Simulation summary

K3Np3HfS8 (space group R-3m) | r2SCAN+rVV10 | energy of formation: -1.9 eV/atom
Hf2Ru5ZnB2 (space group No. 127) | DFT (r2SCAN) | wavelength (dip in reflectance): 660 nm | reflectance (dip in reflectance): 44 %
γ2-Mn5Al8 (space group R3m), at 600 K | DFT (r2SCAN) | cubic forces at classical thermal displacements percent of harmonic: 23 | four phonon percent of heat carrying phonons scattering: 16 | tunnelling percent of conductivity: 42
C7H11MnN2O4P (space group No. 4) | r2SCAN+rVV10 | bulk modulus: 23 GPa
SrCo(AsO4)(OH) (space group No. 19) | r2SCAN+U | field gradient Vzz (Sr): -5.62 ×10²¹ V/m² | field gradient's asymmetry (Sr): 0.21 | quadrupole coupling size (Sr): 41.5 MHz | highest NQR line (Sr): 6.89 MHz | field gradient Vzz (Co): 10.3 ×10²¹ V/m² | field gradient's asymmetry (Co): 0.30
Ca2LaYTe4 (space group No. 10) | r2SCAN+rVV10 | shear modulus: 29.1 GPa | Young's modulus: 73.6 GPa | Poisson ratio: 0.26 | density: 5.41 g/cm³ | hydrostatic bulk modulus: 51.7 GPa | universal anisotropy index: 1.9
TaGaAl (space group Cmcm) | DFT (r2SCAN) | quadrupole coupling size (Ga): 34.7 MHz | highest NQR line (Ga): 18.0 MHz | field gradient Vzz (Al): 0.23 ×10²¹ V/m² | field gradient's asymmetry (Al): 0.63 | quadrupole coupling size (Al): 0.823 MHz | highest NQR line (Al): 0.232 MHz
NbRhGe (space group F-43m), B on Ge's site | hybrid DFT (HSE06) (remark: further charges may be stable) | transition level above valence band (+1/-1): 0.26 eV | transition level below conduction band (+1/-1): 1.08 eV
ScBN2 (space group P3m1) | hybrid DFT (HSE06) | mean electron mass: 0.96 m_e
Sc3Rh2Ga4 (space group No. 12) | DFT (r2SCAN) | mean Bader charge (Sc): 1.55 e | mean Bader charge (Rh): -1.47 e | mean Bader charge (Ga): -0.43 e
CsAg3S2 (space group No. 12) | r2SCAN + spin-orbit coupling (remark: The undoped crystal's own electrons and holes change the coefficient by 10 μV/K or more up to 10¹⁸ per cm³ at 600 K and up to 10¹⁹ at 900 K, and the second set's often at heavier doping and lower temperature too. Those values, of which some even have their sign reversed, hang on the gap, and on giving electrons and holes the same relaxation time. r2SCAN usually makes a gap too narrow. HSE06 gives these bands a gap of 1.31 eV) | undoped conductivity over relaxation time (best conducting, 600 K): 0.0070 ×10¹⁸ per Ω m s | undoped conductivity over relaxation time (best conducting, 900 K): 0.12 ×10¹⁸ per Ω m s | undoped conductivity over relaxation time (second, 600 K): 0.0042 ×10¹⁸ per Ω m s | undoped conductivity over relaxation time (second, 900 K): 0.077 ×10¹⁸ per Ω m s | undoped conductivity over relaxation time (third, 600 K): 0.0038 ×10¹⁸ per Ω m s | undoped conductivity over relaxation time (third, 900 K): 0.069 ×10¹⁸ per Ω m s
Cs3Mg2CdCl9 (space group No. 164) | r2SCAN+rVV10 | energy above hull: 9 meV/atom | cohesive energy: 3.45 eV/atom | density: 3.67 g/cm³
ordered SnS1.5Se0.5 (space group No. 12), biaxially strained by +2% in the (001) plane | r2SCAN+D3(BJ) | lattice constant a: 16.46 Å | lattice constant b: 3.778 Å | lattice constant c: 12.49 Å | density: 4.600 g/cm³ | mean distance to the nearest neighbour: 2.582 Å | shortest distance from Sn to its first shell of neighbours: 2.542 Å
PbGd2F8 (space group No. 12) | DFT (r2SCAN) | Curie Weiss temperature: -1.3 K
C8H10F3N3O3 (space group No. 2) | r2SCAN+rVV10 shifted to the HSE06 gap | refractive index at long wavelengths: 1.62 | electronic permittivity: 2.63 | refractive index at 589 nm: 1.65 | birefringence at long wavelengths: 0.286 | birefringence at 589 nm: 0.315 | Abbe number: 30
ordered Mg0.5Cd0.5Te0.25Se0.75 (space group No. 5), tellurium vacancy (V_Te), optimal growth conditions for forming the defect | r2SCAN+rVV10 with HSE06 band edges (remark: further charges may be stable) | formation energy with Fermi level at valence band top (charge +2): -0.48 eV | formation energy with Fermi level at valence band top (charge +1): 1.04 eV | formation energy with Fermi level at valence band top (charge 0): 1.83 eV
CdMnBr4 (space group No. 166) | r2SCAN+U+rVV10 | site moments (Mn): 4.58 μB
NaTlBaO3 (space group C2/c) | DFT (r2SCAN) | energy of formation: -1.7 eV/atom
Ba2CoWO6 (space group No. 225) | hybrid DFT (HSE06) | largest spin moment on one atom: 2.719 μB; vs expt.: ordered moment = 2 μB (cubic double perovskite, rock-salt ordered, powder, for Co, 2 K, neutron diffraction)
ordered Sn0.125Ge0.25Si0.625 (space group No. 166) | hybrid DFT (HSE06) | computed least direct gap: 0.80 eV
LiAuThTe3 (space group Cmcm) | r2SCAN+rVV10 | quadrupole coupling size (Th): 513 MHz | highest NQR line (Th): 142 MHz
Mn3Fe (space group No. 123) | DFT (r2SCAN) | bulk modulus: 111 GPa
Sc2CBr2 (space group No. 164) | r2SCAN+rVV10 | electron density of states mass: 2.1 m_e | effective density of conduction states at 300 K: 7.9e+19 per cm³ | distance to the next conduction band: 2.87 eV | hole mass: 1.1 m_e | hole density of states mass: 2.4 m_e | effective density of valence states at 300 K: 9.3e+19 per cm³
orthorhombic silicon disulfide | r2SCAN and r2SCAN+rVV10 | static permittivity: 5
K2GeTeS2 (space group C2/m) | r2SCAN+rVV10 | field gradient Vzz (Ge): -8.97 ×10²¹ V/m² | field gradient's asymmetry (Ge): 0.67 | quadrupole coupling size (Ge): 42.5 MHz | highest NQR line (Ge): 6.82 MHz | field gradient Vzz (Te): 67.9 ×10²¹ V/m² | field gradient's asymmetry (Te): 0.05
Ag2IrWO6 (space group No. 2) | DFT (r2SCAN) | volume: 14 Å³/atom
AcZrSbO6 (space group P-31c) | r2SCAN shifted to the HSE06 gap | onset of direct absorption at 1 per μm: 5.69 eV | computed onset above band gap: 0.51 eV | onset of direct absorption at 10 per μm: 5.98 eV | direct absorption at 589 nm: 0.00 per μm | efficiency of an ideal solar cell 0.5 μm thick by direct absorption: 0.0 %
orthorhombic BaCu2Se2, substitutional bromine impurity at the selenium site (Br_Se), Wyckoff 4c, x = 0.34, y = 0.25, z = 0.46, in the chemical potential limit that most favors the defect | r2SCAN with HSE06 band edges (remark: further charges may be stable) | formation energy with Fermi level in mid gap: 1.79 eV
NbAl (space group P21/m) | DFT (r2SCAN) | plasma frequency: 4.42 eV | rms Fermi velocity: 4.98 ×10⁵ m/s | resistivity times mean free path: 13.5 ×10⁻¹⁶ Ω m² | lowest plasma frequency: 3.58 eV | highest plasma frequency: 5.05 eV | resistivity times mean free path along best axis: 11.3 ×10⁻¹⁶ Ω m²
monoclinic zirconia (space group No. 14), defect pair of a substitutional strontium impurity at the zirconium site and a substitutional aluminum impurity at the zirconium site (Sr_Zr–Al_Zr) | PBE0 | binding energy (positive if they attract) (Al_Zr(-1) + Sr_Zr(-2) → Al_Zr–Sr_Zr(-3)): 0.24 eV
KC4O2F2 (space group No. 13) | hybrid DFT (HSE06) | computed band gap: 5.3 eV
ZrAuAl (space group No. 216) | DFT (r2SCAN) | distance to the next valence band: 0.00 eV